First-principles data

- Ti5B6 [Cmmm]: r²SCAN, quasi-harmonic to first order average linear CTE at 300 K (r2SCAN) 5.8 10⁻⁶/K, linear thermal expansivity α averaged from 300 K to 1000 K using the r2SCAN meta-GGA 7.5 10⁻⁶/K, average Grüneisen parameter at 300 K (r2SCAN) 1.34, αV BT (300 K, r²SCAN) 3.79 MPa/K
- Th3P4-type La3Te4: r²SCAN, quasi-harmonic to first order average linear CTE at 300 K (r2SCAN) 17.7 10⁻⁶/K, average Grüneisen parameter at 300 K (r2SCAN) 2.17, αV BT (300 K, r²SCAN) 2.74 MPa/K; vs experiment: Grüneisen parameter 1.76 (295 K, experimental thermodynamic value from Delaire et al. 2009)
- cubic perovskite SrCrO3 [Pm-3m]: r²SCAN, quasi-harmonic to first order average linear CTE at 300 K (r2SCAN) 11.32 10⁻⁶/K, linear thermal expansivity α averaged from 300 K to 1000 K using the r2SCAN meta-GGA 13.2 10⁻⁶/K, average Grüneisen parameter at 300 K (r2SCAN) 2.04, αV BT (300 K, r²SCAN) 6.25 MPa/K